Values from experiment

[experimental] SrSn4 (orthorhombic Cmcm, Cmcm, 20 atoms per cell, 100 K, single crystal XRD): cell volume = 557 Å³
[experimental] GdCuAl (Fe2P type, P-62m, 9 atoms per cell): cell volume = 176 Å³
[experimental] Ga3Rh (Cmc21, 16 atoms per cell, diffraction): cell volume = 249 Å³
[experimental] KC6O3NH6SCl2 (P21/c, Z = 4, 293 K, diffraction): cell volume = 1040 Å³
[experimental] Ca7GeN6 (Pbcn, Z = 4, 200 K, diffraction): cell volume = 880 Å³
[experimental] V2AlC (P63/mmc, 8 atoms per cell, polycrystal, powder X-ray diffraction): cell volume = 97 Å³
[experimental] VN (fcc, Fm-3m, Z = 4): cell volume = 70 Å³
[experimental] Rb2NaMnF6 (I4/mmm, 20 atoms per cell, diffraction): cell volume = 303 Å³
[experimental] Al2ZnO4 (Fd-3m, Z = 8, diffraction): cell volume = 529 Å³
[experimental] MgPbF6 (LiSbF6 type, R-3, hexagonal axes, Z = 3, 298 K): cell volume = 333 Å³
[experimental] ScCu (Pm-3m, Z = 1, experimental lattice constant quoted from earlier work): cell volume = 35 Å³
[experimental] Sc (hcp, P63/mmc, 2 atoms per cell, 298 K): cell volume = 50 Å³
[experimental] Dy3NiGaS7 (P63, 24 atoms per cell, powder XRD): cell volume = 477 Å³
[experimental] MgFe2O4 (partly inverse spinel, Fd-3m, Z = 8, inversion parameter 0.45): cell volume = 590 Å³
[experimental] Rb5SiAs3 (Pnma, 36 atoms per cell, diffraction): cell volume = 1240 Å³
[experimental] PrRh3B (cubic perovskite, Pm-3m, Z = 1, powder XRD): cell volume = 75 Å³
[experimental] ErCoH8C6N6O4 (Cmcm, 104 atoms per cell, 100 K, diffraction): cell volume = 1230 Å³
[experimental] Nb3Pt (A15, Pm-3n, 8 atoms per cell): cell volume = 137 Å³
[experimental] ScAuSn (MgAgAs type, F-43m, 12 atoms per cell): cell volume = 264 Å³
[experimental] Lu2MnS4 (Fd-3m, 56 atoms per cell, diffraction): cell volume = 1300 Å³
[experimental] CaBe2P2O8 (P21/c, Z = 4, diffraction): cell volume = 568 Å³
[experimental] Dy (P63/mmc, 2 atoms per cell, 293 K): cell volume = 63 Å³
[experimental] MgP2H12O12 (P-1, 54 atoms per cell, 300 K, diffraction): cell volume = 485 Å³
[experimental] ZnCo2O4 (spinel, Fd-3m, 56 atoms per cell): cell volume = 524 Å³
[experimental] Mn2PHO3F2 (Pnma, Z = 4, 100 K, diffraction): cell volume = 427 Å³
[experimental] PbSe (Fm-3m, 8 atoms per cell, diffraction): cell volume = 230 Å³
[experimental] Tl4SnS3 (P4/ncc, Z = 4, X-ray diffraction): cell volume = 872 Å³
[experimental] TaAgO3 (R3c, hexagonal axes, Z = 6, diffraction): cell volume = 363 Å³
[experimental] Mg2Si (fluorite, Fm-3m, 12 atoms per cell, X-ray powder diffraction): cell volume = 261 Å³
[experimental] ZnH8C6O8 (Pnma, 92 atoms per cell, 293 K, diffraction): cell volume = 906 Å³
[experimental] UB4 (P4/mbm, Z = 4, diffraction): cell volume = 199 Å³
[experimental] Ba2CdSe3 (Pnma, Z = 4): cell volume = 739 Å³